{"formula": "YMg₃Ni₇Rh", "sg": "R3m, rhombohedral", "xc": "r²SCAN", "formation enthalpy [eV atom⁻¹]": -0.27}
{"formula": "Ni₃Pt", "sg": "I4/mmm, tetragonal", "xc": "r²SCAN", "thermal expansion coefficient along the a axis at room temperature [×10⁻⁶ K⁻¹]": 10.8, "axial thermal expansivity (1/b)(db/dT) at room temperature [×10⁻⁶ K⁻¹]": 10.8, "linear thermal expansion coefficient along the c axis at room temperature [×10⁻⁶ K⁻¹]": 11.9}
{"formula": "MnRhO₄", "sg": "I4₁md, tetragonal", "xc": "r2SCAN+U", "ratio of bulk to shear moduli (K/G)": 2.45, "compressional wave velocity [km/s]": 7.73, "sound velocity vT (shear mode) [km/s]": 3.97, "Debye velocity [km/s]": 4.45, "Debye temp. [K]": 618, "lower limit of lattice thermal conductivity [W m-1 K-1]": 1.9}
{"formula": "calcium metavanadate", "sg": "C2/m, monoclinic", "xc": "r²SCAN", "bulk modulus [GPa]": 62, "measured": "bulk modulus = 49.1 GPa (powder, high-pressure synchrotron X-ray diffraction)"}
{"formula": "Li₃Pb₂NpSe₆", "sg": "C2/m, monoclinic", "xc": "r2SCAN+rVV10", "formation enthalpy [eV atom⁻¹]": -1.12}
{"formula": "AgCuHgGeTe₄", "sg": "I4̄, tetragonal", "xc": "r2SCAN+rVV10", "total DOS at the Fermi energy calculated with SOC [per eV per atom]": 0.03}
{"formula": "KCuO", "sg": "I4/mmm", "case": "electrons", "xc": "r2SCAN with spin–orbit coupling", "thermoelectric power (TEP) at 900 K with doping of 1e+18 per cubic centimetre [uV/K]": -676, "thermoelectric power (TEP) at 900 K with doping of 1e+19 per cubic centimetre [uV/K]": -478, "thermoelectric power (TEP) at 900 K with doping of 1e+20 per cubic centimetre [uV/K]": -283, "thermoelectric power (TEP) at 900 K with doping of 1e+21 per cubic centimetre [uV/K]": -102}
{"formula": "Zn₄SSe₂Te", "sg": "I4̄2m, tetragonal", "case": "-3% uniaxial strain along [001], other dimensions held", "xc": "GGA-PBEsol", "lowest q = 0 optical phonon frequency ν_opt (minus sign if imaginary) [1/cm]": 63.55, "average electronic part of the relative permittivity": 7.552, "isotropically averaged refractive index n(λ → ∞)": 2.748}
{"formula": "YScAu₂", "sg": "P4/mmm, tetragonal", "xc": "r²SCAN", "CIELAB lightness": 70, "CIELAB red-green coordinate a*": 10, "b* value": 15, "chroma C*": 18}
{"formula": "magnesium metasilicate", "sg": "R32, rhombohedral", "xc": "MS0", "mean atomic volume [Å³/atom]": 8.7, "measured": "MgSiO3 (Pbca): volume = 10.39 Å³/atom (diffraction)"}
{"formula": "Sc₄Co₃Zn", "sg": "P4/mmm, tetragonal", "xc": "r²SCAN", "net magnetization [μB per atom]": 0.20}
{"formula": "molybdenum sulfide selenide", "sg": "P6̄m2, hexagonal", "case": "substitutional F impurity at the S site", "xc": "HSE06", "(+/0) CTL above the VBM [eV]": 0.17, "(+/0) CTL below the CBM [eV]": 0.81}
{"formula": "Gd7O12", "sg": "R-3", "case": "neutral O vacancy, site 18f at 0.04 0.22 0.4, O-rich", "xc": "r²SCAN", "unrelaxed defect formation energy [eV]": 2.03, "net moment change [μB]": 2}
{"formula": "M-type lutetium tantalate", "sg": "C2/c, monoclinic", "case": "substitutional N impurity at the O site, site 8f at 0.25 0.47 0.22", "xc": "r2SCAN with HSE06 band edges", "zero-phonon transition energy for electron capture by the q = 0 defect [eV]": 3.87, "lattice relaxation energy for electron capture by the 0 charge state [eV]": 1.21, "mean phonon energy of the q → q − 1 electron-capture transition with q = 0 [meV]": 52, "Huang–Rhys factor (lower bound) for electron capture in the 0 charge state": 23.2, "emission peak energy for radiative electron capture in charge state 0 [eV]": 2.66}
{"formula": "Na₂MoCl₆", "sg": "R3̄, rhombohedral", "xc": "r2SCAN+U+rVV10", "average electron effective mass [m₀]": 2.70}
{"formula": "SrPdSb", "sg": "P6̄m2, hexagonal", "xc": "r2SCAN+rVV10", "shear modulus [GPa]": 25.3, "Young's modulus E [GPa]": 66.6, "Poisson's ratio ν": 0.32, "calculated density [g/cm^3]": 6.53, "bulk modulus (K) [GPa]": 53.1, "elastic anisotropy (universal index)": 0.59}